Computed values

DFT-PBEsol gives double perovskite MgLa₂GeO₆ (external pressure of 5 GPa) a volume per atom of 11.3 Å^3/atom.
r²SCAN+D3(BJ) predicts that Hf3Te2Se (C2/m) has a volume per atom of 23.4 Å^3/atom.
DFT-PBEsol predicts that lithium metaarsenate (LiAsO₃) (C2/m) has a volume per atom of 14.3 Å^3/atom. As measured, LiAsO3 (R-3) has a volume of 9.48 Å³/atom (diffraction).
DFT-PBEsol predicts that Cd₃WN₄ (I4̄2m) has a volume per atom of 15.0 Å^3/atom.